DFT results

trigonal BaGd2O3 [P-3m1, No. 164] was studied in r2SCAN (remark: not the ground state; without LO-TO splitting), where its top zone-centre optical mode equals 353 1/cm.
Within r2SCAN+rVV10, R-3c AlF3(0001) on C2/c Nb2O5(100) is found to have a shortest nearest-neighbour distance across the interface of 1.85 Å.
Within r2SCAN, monoclinic Ca3Pa2ZrN6 [C2/m, No. 12] is found to have a reflection dip wavelength λ_dip of 670 nm and a minimum reflectance of the dip of 13 %.
tetragonal NbPO5 (niobium oxide phosphate) [P4/nmm, No. 129] was studied in PET-MAD-S 1.6 (machine-learned potential), where its average volume per atom equals 12.1 Å³ per atom. Measurements on NbPO5 (P4/n) find a volume of 11.97 Å³/atom (298 K, diffraction).
Within PET-MAD-S 1.6 (machine-learned potential), monoclinic Ba2PtI [P2_1/m, No. 11] is found to have an elastic Debye temperature θD of 132.7 K.
tetragonal SrScMgPt2 [I-4m2, No. 119] was studied in r2SCAN, where its bulk resistivity times mean free path along the axis where the product is largest equals 25.5 ×10⁻¹⁶ Ω m².
Within r2SCAN, the (130) facet of orthorhombic BaZnO2 (barium zinc oxide) [Cmcm, No. 63] (terminated by Zn over Ba, from the bulk band edges) is found to have an E_vac − E_VBM of 3.73 eV.
Within r2SCAN, orthorhombic Sr2Zn3Ge [Pmm2, No. 25] (wavelength: 1000, thickness: 10) is found to have a minimum plasma energy over polarizations of 3.71 eV, an ωp,mid/ωp,max (principal values) of 0.99, a width of the transparency window above the lowest plasmon of 0.00 eV, a reflectance at 1000 nm of 53 %, a localised surface plasmon Q factor (−ε1/ε2) for 1000 nm light of 0.03 and a lightness in CIE L*a*b* colour space of 76.